{"formula": "monoclinic C22H10Cl2F2O4", "sg": "P2_1/c, no. 14", "xc": "r2SCAN+rVV10", "heat of formation [eV/atom]": -0.3}
{"formula": "monoclinic MnICl3", "sg": "P2_1/c, no. 14", "xc": "r2SCAN+U+rVV10", "heat of formation [eV/atom]": -1.0}
{"formula": "tetragonal AgNb", "sg": "P4/nmm, no. 129", "xc": "RPA@r2SCAN", "heat of formation [eV/atom]": 0.2}
{"formula": "monoclinic Al3NbTi6", "sg": "P2_1/m, no. 11", "xc": "r2SCAN", "heat of formation [eV/atom]": -0.3}
{"formula": "Pt8InGa2", "sg": "C2/m", "xc": "r2SCAN", "heat of formation [eV/atom]": -0.4}
{"formula": "tetragonal PdCoTi4", "sg": "P4/mmm, no. 123", "xc": "r2SCAN+rVV10", "heat of formation [eV/atom]": -0.4}
{"formula": "rhombohedral AcSb5O12", "sg": "R-3m, no. 166", "xc": "r2SCAN", "heat of formation [eV/atom]": -1.9}
{"formula": "TlAgTe2", "sg": "I-4m2", "xc": "vdW-DF3-opt2", "heat of formation [eV/atom]": 0.0, "measured": "formation enthalpy -62.1 kJ/mol, or -0.1609 eV/atom (298 K, EMF)"}
{"formula": "Sr3Ge4P6", "sg": "P21/m", "xc": "r2SCAN", "heat of formation [eV/atom]": -0.6}
{"formula": "cubic SnCuHf", "sg": "F-43m, no. 216", "xc": "optB88-vdW", "heat of formation [eV/atom]": -0.2}
{"formula": "orthorhombic Pd2MoTi3", "sg": "Cmmm, no. 65", "xc": "r2SCAN", "heat of formation [eV/atom]": -0.5}
{"formula": "AlB2-type hafnium diboride", "xc": "LDA", "heat of formation [eV/atom]": -1.1, "measured": "formation enthalpy -336.1 kJ/mol, or -1.161 eV/atom"}
{"formula": "orthorhombic SnAgNaCl4", "sg": "Imma, no. 74", "xc": "r2SCAN+rVV10", "heat of formation [eV/atom]": -1.3}
{"formula": "rhombohedral Pb3Mg2S3Se2", "sg": "R-3m, no. 166", "xc": "r2SCAN+SOC", "heat of formation [eV/atom]": -0.9}
{"formula": "monoclinic V3HfO9", "sg": "Cc, no. 9", "xc": "HSE06", "heat of formation [eV/atom]": -2.7}
{"formula": "tetragonal AuPd2Ni2", "sg": "P4/mmm, no. 123", "xc": "r2SCAN", "heat of formation [eV/atom]": 0.0}
{"formula": "tetragonal Sc2YSiC", "sg": "P4/mmm, no. 123", "xc": "r2SCAN-L", "heat of formation [eV/atom]": -0.7}
{"formula": "orthorhombic LaCa3Se4", "sg": "Cmmm, no. 65", "xc": "PBEsol", "heat of formation [eV/atom]": -2.0}
{"formula": "cubic SbRh3", "sg": "Pm-3m, no. 221", "xc": "rVV10", "heat of formation [eV/atom]": -0.2}
{"formula": "monoclinic Rh2RbCs3O6", "sg": "C2/m, no. 12", "xc": "r2SCAN+rVV10", "heat of formation [eV/atom]": -1.2}
{"formula": "Mg4AuZn3", "sg": "R-3m", "xc": "PBEsol", "heat of formation [eV/atom]": -0.2}
{"formula": "orthorhombic TiLiO2", "sg": "Fddd, no. 70", "xc": "r2SCAN+U", "heat of formation [eV/atom]": -2.9}
{"formula": "Mo0.85Pt0.15S2", "sg": "R3m, no. 160", "case": "random alloy", "xc": "r2SCAN+rVV10", "heat of formation [eV/atom]": -0.8}
{"formula": "ceria (cerium(IV) oxide)", "xc": "MACE-MPA-0 (machine-learned potential)", "heat of formation [eV/atom]": -3.6, "measured": "formation enthalpy -1088.7 kJ/mol (cerianite, 298.15 K)"}